trigonal Sn₂AgTe₃ (space group P3̄m1)
functional: r2SCAN+rVV10
bulk modulus B: 54 GPa

NaLa2AuO6 (space group P21/c)
functional: r²SCAN
bulk modulus B: 112 GPa

orthorhombic Sb₂SSe₂ (space group Pnnm)
functional: MACE-MPA-0 (machine-learned potential)
bulk modulus B: 17 GPa

tetragonal Rh₂DySi₂ (space group I4/mmm)
functional: r²SCAN
bulk modulus B: 168 GPa

tetragonal Ga₂PdIr (space group P4/mmm)
functional: r²SCAN
bulk modulus B: 191 GPa

rhombohedral VAlCl₆ (space group R3̄)
functional: PBEsol
bulk modulus B: 40 GPa

tetragonal Cu₂Ni₂La (space group I4/mmm)
functional: r²SCAN
bulk modulus B: 107 GPa

orthorhombic PtRhMoTa (space group Pmmm)
functional: PBEsol
bulk modulus B: 287 GPa

monoclinic Fe₂ZrScGe₂C (space group Cm)
functional: r²SCAN
bulk modulus B: 138 GPa

orthorhombic TiOCl (space group Pmmn)
functional: PBE+D3
bulk modulus B: 42 GPa
expt.: bulk modulus 31 GPa (orthorhombic layered oxyhalide, ambient-pressure phase, 300 K, synchrotron x-ray powder diffraction)

LaCu2Sb2O4S2 (space group I4/mmm)
functional: r2SCAN+rVV10
bulk modulus B: 75 GPa

triclinic TiF₄ (space group P1̄)
functional: r2SCAN+rVV10
bulk modulus B: 20 GPa

tetragonal Ni₁₀DySi₂ (space group P4/nmm)
functional: r²SCAN
bulk modulus B: 187 GPa

tetragonal ZnMg₃Ba₄ (space group P4/mmm)
functional: r²SCAN
bulk modulus B: 18 GPa

orthorhombic Ni₆WSb (space group Pmm2)
functional: r²SCAN
bulk modulus B: 226 GPa

trigonal Pt₂MgLaSi₂ (space group P3̄m1)
functional: r²SCAN
bulk modulus B: 126 GPa